{"compound": "Ga₆AlP₃As₄", "space_group": "R3m", "method": "PET-OMAD-S (machine-learned potential)", "atomic volume [Å3/atom]": 21.6}
{"compound": "zinc aluminate (ZnAl₂O₄)", "space_group": "Cmcm", "method": "HSE06 hybrid DFT", "atomic volume [Å3/atom]": 8.6, "experiment": "ZnAl2O4 (Fd-3m): volume = 9.44 Å³/atom (diffraction)"}
{"compound": "MgPt₂Ga", "space_group": "P4/mmm", "method": "DFT (PBEsol)", "atomic volume [Å3/atom]": 14.8}
{"compound": "ZrTi2Sb", "space_group": "P42/mmc", "system": "no spin", "method": "r2SCAN meta-GGA", "atomic volume [Å3/atom]": 19.2}
{"compound": "Rb₃TlCl₄", "space_group": "I4/mmm", "method": "PET-OMat-S (machine-learned potential)", "atomic volume [Å3/atom]": 36.7}
{"compound": "KNaCoCl4", "space_group": "P21/m", "method": "r2SCAN+U+rVV10", "atomic volume [Å3/atom]": 25.6}
{"compound": "sodium cyanamide (Na₂CN₂)", "space_group": "C2/m", "method": "r2SCAN meta-GGA", "atomic volume [Å3/atom]": 12.8}
{"compound": "Ca3ScAlSiS8", "space_group": "Pc", "method": "r2SCAN meta-GGA", "atomic volume [Å3/atom]": 24.0}
{"compound": "Ni₆SiO₈", "space_group": "Fm3̄m", "method": "r2SCAN+U", "atomic volume [Å3/atom]": 9.5}
{"compound": "ZrTi₄Se₈", "space_group": "R3̄m", "method": "r2SCAN meta-GGA", "atomic volume [Å3/atom]": 21.9}
{"compound": "antiperovskite Ca₃SnO", "method": "r2SCAN50", "atomic volume [Å3/atom]": 22.2, "experiment": "volume = 22.59 Å³/atom (diffraction)"}
{"compound": "Sr₂AuGa₇", "space_group": "P4mm", "method": "r2SCAN meta-GGA", "atomic volume [Å3/atom]": 21.0}
{"compound": "TiTaVRh", "space_group": "P4mm", "method": "r2SCAN meta-GGA", "atomic volume [Å3/atom]": 15.3}
{"compound": "NbTiMo₂", "space_group": "Imm2", "method": "HSE12s", "atomic volume [Å3/atom]": 16.1}
{"compound": "Ra₃Bi₄O₁₂", "space_group": "Im3̄m", "method": "r2SCAN meta-GGA", "atomic volume [Å3/atom]": 16.9}
{"compound": "Na2PtF6", "space_group": "P321", "method": "r2SCAN meta-GGA", "atomic volume [Å3/atom]": 14.2}
{"compound": "C₆H₂₂Br₄N₂Sn", "space_group": "P1̄", "method": "r2SCAN+D3(BJ)", "atomic volume [Å3/atom]": 11.4}
{"compound": "ScHf₂N₂", "space_group": "Immm", "method": "r2SCAN meta-GGA", "atomic volume [Å3/atom]": 14.0}
{"compound": "Zr2Nb4Au3C3", "space_group": "C2/c", "method": "r2SCAN meta-GGA", "atomic volume [Å3/atom]": 15.6}
{"compound": "pyrite-type SiN₂", "system": "-1.2% biaxial strain in the (001) plane", "method": "DFT (PBEsol)", "atomic volume [Å3/atom]": 7.2}
{"compound": "Sr₂CeIrO₆", "space_group": "P2₁/c", "method": "r2SCAN meta-GGA", "atomic volume [Å3/atom]": 14.1, "experiment": "volume = 14.07 Å³/atom (diffraction)"}
{"compound": "Li4Mn3O7", "space_group": "P-1", "method": "r2SCAN+U", "atomic volume [Å3/atom]": 8.9}
{"compound": "BaAgZn₂", "space_group": "R3̄m", "method": "r2SCAN meta-GGA", "atomic volume [Å3/atom]": 25.7}
{"compound": "CaNi6Ge4", "space_group": "P-6m2", "method": "r2SCAN meta-GGA", "atomic volume [Å3/atom]": 13.5}